Q: What does GGA-PBEsol give for Ti$_3$Rh$_2$CoAl$_3$ (space group P-62m) (remark: without LO-TO splitting)?
A: The ω$_{max}$(Γ) is 372 cm^-1.

Task: estimate the r²SCAN result for Mg$_6$In$_2$Sn (space group P4$_2$/mnm).
Answer: real dielectric function ε$_1$(633 nm) -33 and imaginary part of the dielectric function at 633 nm 20

Q: What does r²SCAN give for the Bi 4f XPS peak of pyroxene-type BiGaO$_3$ (reference: bismuth, in space group 166)?
A: The binding energy relative to the valence band maximum is 157.41 eV, the binding energy shift ΔE$_B$ is 0.41 eV, the initial-state contribution to the binding energy shift is -0.97 eV and the final-state contribution to the core-level shift is 1.38 eV.

Q: What does r²SCAN give for Sr$_4$CdSi$_7$ (space group R3)?
A: The shear modulus μ is 26 GPa and the E-modulus is 67 GPa.

Q: What does r²SCAN give for the (221) surface plane of HfNi$_4$As$_2$ (space group P4$_2$/mnm) (no spin)?
A: The surface formation energy is 1.5 J/m2.

Q: What does r2SCAN+rVV10 give for Ba$_3$As$_2$S$_8$ (space group P-3m1)?
A: The valence-band separation E$_{v1}$ − E$_{v2}$ is 0.21 eV.

Q: What does r²SCAN give for the (001) surface plane of Cu$_4$Mo$_5$O$_{17}$ (space group P-1) (terminated by Cu over O, a half layer of O and O, from the bulk band edges)?
A: The surface ionization potential is 5.8 eV.

Task: estimate the r2SCAN+rVV10 result for orthorhombic LiInSe$_2$.
Answer: r.m.s. amplitude of vibration of lithium parallel to the a axis at 298 K 0.161 Å, rms displacement of Li along the b axis at 298 K 0.158 Å, square root of the c-axis mean-square displacement (MSD) of Li at 298 K 0.162 Å, r.m.s. amplitude of vibration of indium parallel to the a axis at 298 K 0.126 Å, rms displacement of In along the b axis at 298 K 0.129 Å and square root of the c-axis mean-square displacement (MSD) of In at 298 K 0.127 Å

Task: estimate the SOGGA result for SrCd$_2$F$_6$ (space group P-31m).
Answer: Debye temperature from elastic wave velocities 260.1 K

Q: What does r2SCAN+rVV10 give for Rb$_3$Nb$_2$AsSe$_{11}$ (space group Cc)?
A: The V/N is 29 Å³/atom.
When it is measured, the volume is 29.12 Å³/atom (diffraction).

Task: estimate the HSE result for a gallium-for-silicon substitution in a-Hf$_{16.67}$Si$_{16.67}$O$_{66.67}$ (at.%) (remark: this method missed its lab check; a learned potential made the glass).
Answer: spread (1σ) across sites of the vertical defect level above E$_v$ for charge 0 to -1 0.44 eV and spread (1σ) across sites of the vertical defect level above E$_v$ for charge -3 to -2 0.55 eV

Task: estimate the r²SCAN result for Ag$_2$Al$_2$S$_3$Te (space group C2).
Answer: V/N 23 Å³/atom

Task: estimate the r²SCAN result for Ca2Zn2As3 (space group C2/m) (at 300 K).
Answer: κ$_L$ 2.2 W/mK, phonon thermal conductivity of the isotopically pure crystal 2.3 W/mK, lattice thermal conductivity at a crystallite size of 100 nm 1.7 W/mK, lattice thermal diffusivity 1.2 mm²/s, C$_V$ per unit volume 1.82 MJ/(m³ K) and heat-capacity-weighted relative anharmonic linewidth (% of phonon frequency) 2.1

Task: estimate the r²SCAN result for Gd2RuO5 (space group C2/c).
Answer: formation energy from the elements -2.7 eV atom⁻¹

Q: What does r2SCAN+rVV10 shifted to the HSE06 gap give for C$_{14}$H$_{16}$B$_2$F$_4$N$_4$ (space group P2$_1$/c)?
A: The theoretical optical absorption onset relative to E$_g$ is 0.08 eV, the photon energy at which the direct absorption coefficient reaches 10 μm⁻¹ is 2.58 eV, the linear absorption coefficient (direct transitions, 589 nm) is 0.00 per μm and the limiting efficiency of a 0.5-micrometre-thick solar cell based on the direct absorption spectrum is 10.2 %.

Task: estimate the Boltzmann equation in r2SCAN+rVV10, with Bi's mass set to 74.9 result for In$_4$BiP$_3$ (space group Amm2) (temperature: 300, mass of: Bi, mass: 74.9).
Answer: mean relative phonon linewidth at room temperature (BTE, r2SCAN, one element's mass changed) 0.72 %, coherence fraction κ$_C$/(κ$_P$ + κ$_C$) at room temperature from r2SCAN BTE calculations with one element's mass modified 0.49 %, four-phonon contribution to the total scattering rate of heat-carrying phonons at room temperature with one element's mass modified (BTE, r2SCAN) 29.3 % and phonon mean free path at 50% cumulative lattice thermal conductivity at room temperature (BTE, r2SCAN, one element's mass changed) 59.4 nm

Task: estimate the r²SCAN result for Ra$_3$Ni$_2$H$_{12}$ (space group P-3m1).
Answer: average Bader volume per Ra atom 31.0 Å³, average Bader volume per Ni atom 11.4 Å³ and average Bader volume per H atom 9.5 Å³

Q: What does r2SCAN+rVV10 give for Pb(111) on Ta2O5(111) (B-type pentoxide structure)?
A: The interface distance d$_{int}$ is 2.43 Å.

Task: estimate the r²SCAN result for AmOCl (space group P4/nmm).
Answer: N_6d(E$_F$) of Am in states/(eV·Am atom) 0.048, N_5f(E$_F$) of Am in states/(eV·Am atom) 0.82, N_2p(E$_F$) of O in states/(eV·O atom) 0.10 and N_3p(E$_F$) of Cl in states/(eV·Cl atom) 0.016

Q: What does PBEsol+D3(BJ) give for sphalerite (ZnS)?
A: The formation energy from the elements is -0.9 eV atom⁻¹.
Experiment gives it a formation enthalpy of -205.98 kJ/mol (298 K, more stable of two crystalline forms).

Q: What does r2SCAN+rVV10 give for Cs3Pu2HfTe6 (space group C2/m)?
A: The energy above the ground-state hull is 17 meV per atom, the cohesive energy per atom is 3.96 eV atom⁻¹, the mass density is 6.51 g/cm³ and the formation energy E$_f$ calculated with spin–orbit coupling (SOC) is -1.307 eV atom⁻¹.

Task: estimate the r2SCAN with HSE06 band edges result for an aluminum-for-zirconium substitution in La$_4$Zr$_3$O$_{12}$ (space group P1) (site 1a at 0.72 0.41 0.88).
Answer: spectral width of the emission at room temperature (e⁻ capture, initial q = 0) 0.74 eV

Q: What does r²SCAN give for CrNi$_6$Ir (space group I4/mmm)?
A: The V$_{zz}$ at the Cr nucleus is 1.71 ×10²¹ V/m², the chromium electric field gradient (EFG) asymmetry parameter is 0.00, the magnitude of the Cr quadrupole coupling constant is 6.19 MHz and the highest NQR transition frequency for Cr is 3.10 MHz.

Task: estimate the PBEsol, at the ground state's structure result for Cs$_2$NaLuH$_6$ (space group Fm-3m).
Answer: estimated depth of the Ce³⁺ 5d level below the conduction band edge 1.20 eV